First-principles data

| Formula | Symmetry | Case | observed | Theory | Theoretical band gap [eV] |
|---|---|---|---|---|---|
| zinc-blende ZnS | F-43m, no. 216 | ε_biax = +3% in the (001) plane | unstrained ZnS (zincblende, F-43m): band gap = 3.8 eV (direct) | HSE06 hybrid DFT | 3.24 |
| monoclinic WO3 | P21/c, no. 14 | - | band gap = 2.7 eV (indirect) | HSE06 hybrid DFT | 2.93 |
| Ba2SrMoO6 | C2/m | - | - | r2SCAN meta-GGA | 2.56 |
| BaZrO2 | R3m, no. 160 | - | - | LAK | 0.28 |
| RbKLiP | P-3m1, no. 164 | - | - | HSE06 hybrid DFT | 1.21 |
| LaPdGa2 | Cmmm, no. 65 | at p = 9 GPa | - | r2SCAN meta-GGA | 0.00 |
| NaBi2O2Cl3 | I4/mmm, no. 139 | - | - | HSE06 hybrid DFT | 3.05 |
| LiTi3In2 | P2/m, no. 10 | - | - | r2SCAN meta-GGA | 0.00 |
| Ba3Si2O4Te3 | R3m, no. 160 | - | - | HSE06 hybrid DFT | 2.82 |
| W3O6(BO3)2 | P31m, no. 157 | - | - | HSE06 hybrid DFT | 3.68 |
| rock-salt CaTe | Fm-3m | - | optical gap = 4.1 eV | HSEsol | 2.17 |
| 4H-SiC | P63mc, no. 186 | - | band gap = 3.26 eV (4H polytype) | HSE06@PBE | 3.19 |
| Tl2HgTe2 | P21/c, no. 14 | - | - | HSE06 hybrid DFT | 0.81 |
| tetragonal BiOI | P4/nmm | - | band gap = 1.8 eV (PbFCl type, approximate) | HSE06 hybrid DFT | 2.32 |
| HfV3N4 | P4/mmm, no. 123 | - | - | r2SCAN meta-GGA | 0.00 |
| rutile ZnF2 | - | ε_biax = +3% in the (001) plane | unstrained ZnF2 (P42/mnm): band gap = 7.0 eV | GW (G0W0@PBE) | 7.03 |
| Ca2AuH3 | P-3m1, no. 164 | - | - | r2SCAN meta-GGA | 0.00 |
| rock-salt LaN | Fm-3m | - | - | HSE06 with spin-orbit coupling | 0.61 |
| PbI2 | - | two-dimensional crystal | - | PW91 | 2.51 |
| rock-salt PbSe | - | - | band gap = 0.28 eV (cubic, direct) | GW (G0W0@LDA) | 0.39 |
| Ca3Bi2Si3O12 | Ia-3d, no. 230 | - | - | HSE06 hybrid DFT | 4.54 |
| Cu3TeSe3Cl | R3m | - | - | HSE06 hybrid DFT | 1.29 |
| 3R-AgInO2 | - | (0001) biaxial strain, ε_∥ = +1%, ε_⊥ = 0 | AgInO2 (R-3m): optical gap = 2.1 eV (from a Tauc plot, at an unstated temperature, by diffuse reflectance, on a powder) | SCAN | 0.61 |
| SrPbTi2O6 | I4mm, no. 107 | ε = +1.5% along [100], all other strain components zero | Pb0.5Sr0.5TiO3 (alloy): optical gap = 3.55 eV (film) | DFT (PBE) | 2.10 |